WS2, sheet, two layers, parallel, S over S; PBE+D3(BJ); interlayer binding energy Eb of the two sheets: 0.359 J m⁻²
Sr₄Fe₄O₁₁ [P4/mmm, no. 123]; r²SCAN; theoretical density: 5.50 g/cm3; signed distance to the hull of all other phases (positive above): 25 meV/atom; E_coh per atom: 5.33 eV per atom; electronic density of states at the Fermi level N(EF): 0.11 per eV per atom
iron(II) oxide [P1̄, no. 2]; a learned potential, harmonic, on a structure that the potential relaxed and DFT didn't; minimum optical mode frequency at Γ from a machine-learning force field (MLFF, imaginary modes negative): 34 cm^-1; MLIP highest zone-center phonon frequency without the non-analytical correction: 608 cm^-1; lowest vibrational wavenumber among modes that double the unit cell (machine-learned force field, negative when imaginary): -74 cm^-1; most negative phonon frequency (MLIP, 0 if no imaginary modes): -74 cm^-1; highest phonon wavenumber calculated with a machine-learning force field: 630 cm^-1; vs experiment: FeO (rock salt, Fm-3m): highest zone-centre phonon 320 cm⁻¹ (inelastic neutron scattering)
half-Heusler LiMnAs, transition: Néel; r²SCAN fit to orders; θCW (fit to energies of magnetic configurations): -1112 K; spin-wave bandwidth from exchange constants fitted to magnetic orderings: 56 meV
dinitrogen tetroxide [C2/m, no. 12], spin-paired calculation; r²SCAN+rVV10; theoretical density: 1.81 g/cm3; E_coh per atom: 3.68 eV per atom; vs experiment: N2O4 (solid, Im-3): density 1.979 g/cm³ (78 K)
Na₂S₄O₆·2H₂O [C2, no. 5]; HSE; calculated minimum direct energy gap: 4.94 eV
BaNb₄O₅F [P4/mmm, no. 123]; GGA-PBEsol; theoretical density: 7.03 g/cm3; electronic density of states at the Fermi level N(EF): 0.21 per eV per atom
TaPt₂Cu [Pmmn, no. 59], element: Ta; GGA-PBE; Vzz(Ta): 5.41 10²¹ V/m²; EFG asymmetry parameter η at Ta: 0.09; magnitude of eQV_zz/h for ¹⁸¹Ta: 414.95 MHz; highest nuclear quadrupole resonance (NQR) frequency of ¹⁸¹Ta: 88.84 MHz